At the r2SCAN+U+rVV10 level, Na2AgCrBr6 (R3) shows a net spin moment of 0.30 μB/atom.
According to r2SCAN meta-GGA, PaAs (Fm-3m, no. 225) has an avg. Bader charge (Pa) of 1.70 e and an avg. Bader charge (As) of -1.70 e.
According to r2SCAN meta-GGA, Y2ZrP3 (Fmmm, no. 69) has a lattice parameter a of 5.540 angstrom, a cell parameter along the b axis of 5.541 angstrom, a unit cell dimension c of 16.57 angstrom, a density ρ of 4.725 g/cm³, an average distance from each atom to its closest neighbor of 2.719 angstrom and an average bond length from Zr to its 6 closest atoms of 2.740 angstrom.
According to HSE06 hybrid DFT, interstitial V in GaVO4 (Cmcm) has a transition level ε(4+/5+) measured from the VBM of 0.60 eV, a transition level ε(4+/5+) measured down from the CBM of 4.16 eV, a transition level ε(2+/4+) measured from the VBM of 1.71 eV and a transition level ε(2+/4+) measured down from the CBM of 3.06 eV.
According to r2SCAN+U, LaYTi2O6 (Pmc2_1, no. 26) has an antiferromagnetic transition temperature of 54 K, a mean-field ordering temperature of 73 K, a paramagnetic Curie temperature θ_p of 45 K, a spin-wave bandwidth of 66 meV and a highest magnon speed of 6.0 km/s.
At the DFT (PBEsol) level, PbMoF6 (R-3, no. 148) (remark: doubtful) shows a density ρ of 4.562 g/cm³, a lattice parameter a of 5.864 angstrom and a unit cell dimension c of 15.29 angstrom.
At the r2SCAN meta-GGA level, Ni5Sn (Cmmm) shows a lattice parameter a of 3.676 angstrom, a cell parameter along the b axis of 10.61 angstrom, a unit cell dimension c of 3.645 angstrom, a density ρ of 9.627 g/cm³, an average distance from each atom to its closest neighbor of 2.486 angstrom and a minimum first-shell coordination distance d_min of Ni of 2.435 angstrom.
According to r2SCAN meta-GGA, SrCaCoN2 (C2/m) has an n-type DOS effective mass of 1.7 m0, a conduction-band effective DOS at 300 K of 5.7e+19 cm⁻³, an energy offset of the next same-spin conduction band of 0.39 eV, an effective mass of a hole (m*_h) of 4.0 m0, a hole density-of-states effective mass of 7.9 m0 and a N_v at 300 K of 5.6e+20 cm⁻³.
According to r2SCAN with HSE06 band edges, a Mg antisite on the Ge site in olivine-type Mg2GeSe4 (remark: further charges may be stable) has a zero-phonon line for electron capture in charge state +2 of 1.45 eV, a relaxation energy E_rel (electron capture, initial charge +2) of 1.08 eV, an average phonon energy for electron capture in charge state +2 of 15 meV, a lower limit of the Huang-Rhys parameter for electron capture at q = +2 of 70.0 and a classical barrier for nonradiative electron capture in the +2 charge state of 0.03 eV.
At the r2SCAN+U+rVV10 level, Ca2FeO3Br (P4/nmm, no. 129) shows a distance to the convex hull of 0.0 meV/atom and a density ρ of 4.07 g/cm³.
At the r2SCAN+rVV10 with HSE06 band edges level, MoSi2(001) [I4/mmm] on a HfO2(10-1) [P2_1/c] substrate (remark: this method failed a lab check: a barrier's change between two metals on one substrate) shows a barrier height Φ_Bn of 1.71 eV and a barrier height Φ_Bp of 3.96 eV.
At the r2SCAN meta-GGA level, Ti3IrGa2 (P4/mmm, no. 123) shows a ρλ along the worst axis of 16.5 ×10⁻¹⁶ Ω m² and a spin polarization of the current of 1 %.
At the r2SCAN meta-GGA level, FePd3Al4 (P4/mmm, no. 123) shows a D(E_F) of 0.35 per eV per atom.
At the r2SCAN+rVV10 level, Mg6BiSb (Amm2, no. 38) (remark: elastically unstable) shows a density ρ of 4.02 g/cm³.
At the r2SCAN+SOC level, As2Te2Se (R-3m, no. 166) (remark: The undoped crystal's own electrons and holes change the coefficient by 10 μV/K or more up to 10¹⁸ per cm³ at 600 K and up to 10¹⁹ at 900 K, and the second set's often at heavier doping and lower temperature too. Those values, of which some even have their sign reversed, hang on the gap, and on giving electrons and holes the same relaxation time. r2SCAN usually makes a gap too narrow. HSE06 gives these bands a gap of 0.61 eV) shows an a-axis Seebeck coefficient α_a (undoped, T = 300 K) of -352 μV/K, an a-axis Seebeck coefficient α_a (undoped, T = 600 K) of -162 μV/K, an a-axis Seebeck coefficient α_a (undoped, T = 900 K) of -108 μV/K, an intrinsic Seebeck coefficient along the c axis at 600 K of 292 μV/K and an intrinsic Seebeck coefficient along the c axis at 900 K of 146 μV/K.
According to r2SCAN+rVV10, Li3YTe3 (R-3, no. 148) has an energy offset between the first and second valence bands of 0.09 eV.
At the HSE06 hybrid DFT level, zinc cyanamide (I-42d, no. 122) (uniaxial ε_[110] = -1.5%, ε_⊥ = 0) shows a calculated E_gap of 4.89 eV. Measurements on unstrained ZnCN2 (I-42d) find a band gap of 4.32 eV (indirect gap).
According to r2SCAN meta-GGA, NbV2Se4 (C2/m, no. 12) has an electron mass 12° off the ab-plane normal of 0.94 m0, an effective mass of electrons at an angle of 12° to the crystallographic a axis of 2.0 m0 and an electron effective mass along b of 4.5 m0.
According to r2SCAN+rVV10 shifted to the HSE06 gap, CsCuHgSe2 (Cmme, no. 67) has a real part of the refractive index for E ∥ a at 589 nm of 2.72, a refractive index n_b at 589 nm of 2.61 and a n_c(589 nm) of 2.74.
According to r2SCAN meta-GGA, Ca2Au2Sn (C2/c, no. 15) has an EFG V_zz (Ca) of 0.95 ×10²¹ V/m², an EFG asymmetry (Ca) of 0.51, a size of the Ca NMR quadrupolar coupling C_Q of 0.936 MHz, a highest Ca NQR frequency of 0.195 MHz, an EFG V_zz (Sn) of 4.66 ×10²¹ V/m² and an EFG asymmetry (Sn) of 0.03.
At the r2SCAN meta-GGA level, CaZnSn (P6_3/mmc, no. 194) shows an E_f of -0.57 eV atom⁻¹.
According to r2SCAN meta-GGA, Ag2SnSeS2 (Cc, no. 9) (carriers: holes, per-atom: 0.1) has a r2SCAN-calculated critical temperature for superconductivity at a hole doping level of 0.1 per atom of 0.3 K, a r2SCAN superconducting transition temperature from anisotropic theory with 0.1 holes per atom of 0.3 K, a r2SCAN electron-phonon coupling constant λ at a doping of 0.1 holes per atom of 0.40 and a r2SCAN logarithmically averaged phonon energy ħω_log at a doping of 0.1 holes per atom of 7.6 meV.
According to r2SCAN meta-GGA, Z-phase CrNbN has a plasma frequency ω_p of 4.81 eV, a v_F,rms of 5.05 ×10⁵ m/s, a ρ_0λ product of 11.9 ×10⁻¹⁶ Ω m², a ħω_p,min of 0.84 eV, a plasma frequency along the direction where it is highest of 5.87 eV and a ρλ product along the best axis of 8.01 ×10⁻¹⁶ Ω m².
According to HSE06 hybrid DFT, a substitutional W impurity at the Si site in Si36.36O45.45N18.18 glass (average over sites) (remark: this method failed its lab check in oxides; a learned potential made the glass; HSE06 spreads holes too much in silica) has a U_eff = E(q+1) + E(q−1) − 2E(q) at q = +1 of 1.77 eV and a U_eff = E(q+1) + E(q−1) − 2E(q) at q = 0 of 1.39 eV.
According to r2SCAN meta-GGA, Hf4GaGe7 (I-4m2) (remark: metallic, and in good metals electrons carry most of the heat) has a Pugh ratio (K/G) of 1.50, a longitudinal elastic wave velocity (v_l) of 4.77 km/s, a transverse speed of sound of 2.83 km/s, a v_m of 3.14 km/s, a Debye temperature (Θ_D) of 359 K and a minimum phonon thermal conductivity of 0.86 W/m·K.
According to r2SCAN meta-GGA, YMgPO2N2 (Pnma, no. 62) has a net spin moment of 0.00 μB/atom.
At the r2SCAN meta-GGA level, Na2NpPuN4 (P2/m, no. 10) (600 K) shows a median heat-carrier speed in the least thermally conductive direction of 1.7 km/s and a median relaxation time of heat-carrying phonons along the lowest-κ direction of 7.8 ps.
At the r2SCAN+rVV10 level, an InP(110) [F-43m]/ZrO2(110) [Pca2_1] stack shows a work per unit area to separate the interface into two free surfaces of 0.831 J m⁻², a minimum interfacial distance of 2.19 angstrom and an interface dipole of 1.22 eV.
At the r2SCAN meta-GGA level, La5Pt3Cu2Al15 (I4mm, no. 107) shows a volume of 20.1 Å^3/atom.
According to r2SCAN meta-GGA, CuSbTe (Pnma) has a lowest zone-center optical phonon frequency (negative if imaginary) of 31.61 cm-1, a lattice thermal conductivity (κ_xx + κ_yy + κ_zz)/3 at 300 K of 8.126 W/m·K and an average lattice thermal conductivity of the isotopically pure crystal at 300 K of 8.238 W/m·K.
According to r2SCAN meta-GGA, MgTa2Rh3 (P4/mmm) has a volume of 15.5 Å^3/atom.
According to Stillinger-Weber (force field), HgZnSeS (Cc, no. 9) (remark: without LO-TO splitting) has a highest phonon wavenumber at q = 0 (without LO–TO splitting) of 432 cm-1.